CuLaSb2 [P4/nmm]
functional: r2SCAN meta-GGA
bulk modulus: 70 GPa

Zr2VCN2 [P3m1]
functional: PET-OMAD-S (machine-learned potential)
bulk modulus: 249 GPa

ordered Zr0.5Hf0.5C [P4/mmm]
functional: r2SCAN meta-GGA
bulk modulus: 238 GPa

YCu [Pm-3m]
functional: DFT (PBEsol)
bulk modulus: 79 GPa
measured: bulk modulus = 70.1 GPa (single crystal, from measured single-crystal elastic constants)

GaBP2 [R3m]
functional: PBE+D3(BJ)
bulk modulus: 109 GPa

K2PdC2 [P-3m1]
functional: r2SCAN meta-GGA
bulk modulus: 38 GPa

L12 LuAl3 [Pm-3m]
functional: r2SCAN meta-GGA
bulk modulus: 88 GPa

ordered W0.25Mo0.75O2 [P1]
functional: r2SCAN meta-GGA
bulk modulus: 282 GPa